crystal, symmetry, system, functional, result, observed
NiGe2, Fm-3m, -, r2SCAN+rVV10, ρ_calc 7.46 g/cc; ΔE vs. competing phases 57 meV per atom; E_coh per atom 4.48 eV atom⁻¹; electronic density of states at the Fermi level N(EF) 0.33 per eV per atom, -
Ca5SiAs2, Ama2, -, r²SCAN, ρ_calc 2.91 g/cc; ΔE vs. competing phases 15 meV per atom; E_coh per atom 3.65 eV atom⁻¹; electronic density of states at the Fermi level N(EF) 0.04 per eV per atom, -
NaMg6Zn6, P6/mmm, -, r²SCAN, E_form -0.1 eV atom⁻¹, -
Ca2N, R-3m, (0001) plane strained biaxially by -0.75%, revPBE, volume per atom 24 Å^3/atom, "unstrained Ca2N (R-3m): volume 24.02 Å³/atom (298 K, diffraction)"
LiEuGaF6, P312, -, r2SCAN+rVV10, E_form -3.4 eV atom⁻¹, -
cubic perovskite RbMgF3, Pm-3m, -, PBEsol, E_form -3.3 eV atom⁻¹, -
RbNaSiF6, F-43m, -, PBE, net magnetization 0.0 μB per atom, -
CaAuZn, Pnma, -, r2SCAN+rVV10, maximum plasma frequency over all directions 5.75 eV; largest minus smallest principal plasma frequency 1.47 eV, -